{"formula": "gallium phosphide (GaP)", "case": "-0.75% biaxial strain in the (001) plane", "xc": "GGA-PBEsol", "remark": "without LO-TO splitting", "highest zone-center phonon [cm-1]": 361, "observed": "unstrained GaP (F-43m): highest zone-centre phonon 366 cm⁻¹ (300 K, infrared reflectivity)"}
{"formula": "barium indium molybdenum oxide (Ba3In2MoO9)", "sg": "No. 164", "xc": "r²SCAN", "remark": "without LO-TO splitting", "highest zone-center phonon [cm-1]": 789}
{"formula": "strontium zinc nitride (Sr2ZnN2)", "sg": "No. 139", "case": "at 10 GPa", "xc": "GGA-PBEsol", "remark": "without LO-TO splitting", "highest zone-center phonon [cm-1]": 713}
{"formula": "ordered KTa0.5Nb0.5O3", "sg": "No. 160", "xc": "GGA-PBEsol", "remark": "without LO-TO splitting", "highest zone-center phonon [cm-1]": 901}
{"formula": "Au-Ag-Sn compound Au2AgSn", "sg": "No. 187", "xc": "r²SCAN", "remark": "without LO-TO splitting", "highest zone-center phonon [cm-1]": 146}
{"formula": "marcasite-type FeSe2", "xc": "PET-OMAD-S (machine-learned potential)", "remark": "without LO-TO splitting", "highest zone-center phonon [cm-1]": 304}
{"formula": "aluminum tantalum oxide (AlTaO4)", "sg": "No. 12", "xc": "r²SCAN+rVV10", "remark": "without LO-TO splitting", "highest zone-center phonon [cm-1]": 960}
{"formula": "Ta-W-V-Ru compound TaWVRu", "sg": "No. 216", "xc": "r²SCAN", "remark": "without LO-TO splitting", "highest zone-center phonon [cm-1]": 283}